Computed values

Calculations on monoclinic LiHo(CN2)2 (C2/m, #12) with r²SCAN+rVV10 (remark: 4f levels left out) yield a theoretical energy band gap of 3.9 eV.

With r2SCAN meta-GGA, we obtain for trigonal Cs2GeF6 (cesium hexafluorogermanate) (P-3m1, #164) a static dielectric constant of 6.

With PET-OMAD-S (machine-learned potential), we obtain for IrCuAl (F-43m) a lowest optical phonon frequency at Γ (imaginary shown as negative) of 190.4 cm^-1.

With PET-MAD, we obtain for tetragonal LaMg2Ag2 (I4/mmm, #139) a temperature derivative of pressure at constant volume and 300 K from a machine-learned interatomic potential of 2.92 MPa/K.

Calculations on zinc-blende Si0.5Ge0.5 with r²SCAN+SOC yield a volume of 21 Å3/atom.

Calculations on tetragonal Mg5Sn3 (P4/nmm, #129) (wavelength: 633, thickness: 10) with r²SCAN, for the best-conducting or the mean polarisation yield a lowest plasmon energy (best-conducting or mean polarization) of 12.39 eV.

Calculations on magnesium aluminum oxide spinel (Fd-3m, #227) (at 3 GPa) with DFT (PBEsol) yield a theoretical smallest valence-to-conduction band gap at the same k-point of 5.374 eV.

When C (Fd-3m) is measured, the smallest direct gap is 7.2 eV (diamond, 298 K). With HSE06 hybrid DFT, we obtain for cubic C (carbon) (Fd-3m, #227) a theoretical smallest valence-to-conduction band gap at the same k-point of 7.019 eV.

With r²SCAN, of the electrons alone, at long wavelengths, we obtain for orthorhombic TlCuZrSe3 (Cmcm, #63) a refractive index anisotropy (Δn) of 0.581 and a refr. index of 3.456.

Calculations on LaCoNiSi2 (I-4m2) with r2SCAN meta-GGA yield a largest local moment of 1.23 μB, a magnetisation μ0M of 0.22 T, an absolute spin polarisation at the Fermi level of 4 % and a FM stabilisation energy against the most favourable competing order of 18 meV per magnetic atom.

With r2SCAN meta-GGA, we obtain for hexagonal Li5Tc3O13 (P63, #173) a q_Bader(O) of -0.95 e.

As measured, ZnO (P63mc) has a formation enthalpy of -348.3 kJ/mol (zincite, 298 K). Calculations on wurtzite zinc(II) oxide (P63mc, #186) with PBE+D3 yield a ΔEf of -1.5 eV atom⁻¹.

In experiments on unstrained CdTe (F-43m), the highest zone-centre phonon is 141 cm⁻¹ (Raman scattering). Calculations on zinc-blende CdTe (F-43m) (+1% biaxial strain in the (001) plane) with PET-MAD-S 1.6 (machine-learned potential) (remark: without LO-TO splitting) yield a highest Γ-point phonon frequency of 134 cm^-1.

In experiments on unstrained Y2C (R-3m), the resistivity is 446 μΩ cm (293 K) and the resistivity is 217 μΩ cm (polycrystal, 300 K). Calculations on rhombohedral Y2C (diyttrium carbide) (R-3m, #166) (+4.5% biaxial strain in the (0001) plane) with DFT (PBEsol) (remark: doubtful) yield a phonon resistivity ρph perpendicular to c at T = 300 K of 68.20 micro-ohm cm, an e-ph resistivity at 300 K (I ∥ c) of 206.6 micro-ohm cm, an electron-phonon coupling parameter of 0.326 and a mean free path of electrons at 300 K of 2.612 nm.

Experiment gives BP (F-43m) a band gap of 1.97 eV (zinc blende, single crystal, 298 K, indirect, electroluminescence). Calculations on zinc-blende boron phosphide with PBEsol+D3(BJ) yield a theoretical energy band gap of 1.1 eV.

In the lab, LiBeP (P4/nmm) shows a density of 1.98 g/cm³ (anti-PbFCl type). Calculations on tetragonal LiBeP (P4/nmm, #129) with r²SCAN+rVV10 yield a theoretical density of 2.00 g cm⁻³, an energy above the convex hull of competing phases of -129 meV/atom and a cohesive energy (E_coh) of 3.69 eV atom⁻¹.

Calculations on monoclinic K4Mn7As6 (C2, #5) with r2SCAN meta-GGA yield a theoretical density of 4.10 g cm⁻³, an energy above the convex hull of competing phases of 65 meV/atom and a cohesive energy (E_coh) of 3.11 eV atom⁻¹.

With HSE06 hybrid DFT, we obtain for cubic Na3HTe (Pm-3m, #221) a theoretical smallest valence-to-conduction band separation at the same k-point of 3.80 eV.

With r²SCAN, from the optical spectrum, we obtain for hexagonal LiCdGa (P63/mmc, #194) a Drude plasma energy ħω_p of 6.53 eV.

In experiments on KZnAs (P63/mmc), the volume is 26.43 Å³/atom (diffraction). With DFT (PBEsol), we obtain for hexagonal KZnAs (P63/mmc, #194) a volume of 26 Å3/atom.

With r²SCAN+U, we obtain for trigonal Li2ThCl6 (P-31m, #162) a volume of 24 Å3/atom.

With GFN1-xTB (tight binding), we obtain for monoclinic HfZr3Se7S (C2, #5) a hole effective mass mh* harmonically averaged over directions of 0.538 m_0, a Hill shear modulus of 21.71 GPa, an isotropic Young's modulus in the Voigt–Reuss–Hill (VRH) scheme of 55.14 GPa, a maximum phonon frequency at Γ (simulation cell) of 313.8 cm^-1, a ΔH_mix relative to HfZr3S8 (C222) and HfZr3Se8 (C222) of -8.661 meV/atom and a polycrystalline Poisson's ratio ν (Hill average) of 0.270.

Calculations on rhombohedral ordered PtAs1.5P0.5 (R-3, #148) with r2SCAN meta-GGA (remark: without LO-TO splitting) yield a highest Γ-point phonon frequency of 425 cm^-1.

When unstrained BaSe (NaCl type, Fm-3m) is measured, the smallest direct gap is 3.66 eV (single crystal, 2 K, direct gap at X point). Calculations on rock-salt barium selenide (-1% biaxial strain in the (001) plane) with HSE06@PBE yield a theoretical smallest valence-to-conduction band gap at the same k-point of 2.891 eV.

Calculations on rock-salt lanthanum phosphide (-1.5% uniaxial strain along [001]) with PBE+D3 yield a DOS within ~0.2 eV of EF of 0.098 states/eV per atom, an E_strained − E_unstrained of 3.428 meV/atom and a stress along the uniaxial loading direction (positive for tension) of -2.696 GPa.

Calculations on the Ga_Sn defect (next to 3 Ge and 1 Si) in trigonal SnGeSi (P3m1, #156) (12.5% Ga) with DFT (PBE) yield a DOS within ~0.4 eV of EF of 0.124 states/eV per atom.

With DFT (PBEsol), we obtain for cubic rubidium sulphide (at 4 GPa) a lowest optical phonon frequency at Γ (imaginary shown as negative) of 101.9 cm^-1, a mean electronic dielectric constant ε∞ of 3.413, a long-wavelength refractive index n∞ averaged over polarisation directions of 1.847 and an optical anisotropy Δn (ne − no) of 0.000.

Calculations on a (10-11) slab of hexagonal CePa2 (P6/mmm, #191) with DFT (PBE) yield a surface energy σ of 1.2 J m⁻².

Calculations on monoclinic K2MgB3P5 (P21, #4) with r²SCAN+rVV10 yield a theoretical density of 2.40 g cm⁻³ and a cohesive energy (E_coh) of 4.16 eV atom⁻¹.

When unstrained Ta (bcc, Im-3m) is measured, the resistivity is 12.4 μΩ cm (293 K). With DFT (PBEsol), we obtain for cubic Ta (tantalum metal) (Im-3m, #229) (+0.5% biaxial strain in the (001) plane) a resistivity ρ at 300 K of 13 micro-ohm cm.

Calculations on WS2, doped with 10^17.1 cm⁻³ Ta, grown at 600 °C with anion share 0.3 with r²SCAN (remark: an upper limit) yield a log₁₀ of the charge carried by compensating defects in e per cm³ of 12.

With r2SCAN meta-GGA, we obtain for triclinic ThSn(PO4)2 (P-1, #2) a magnetic moment per atom of 0.0 Bohr magnetons per atom.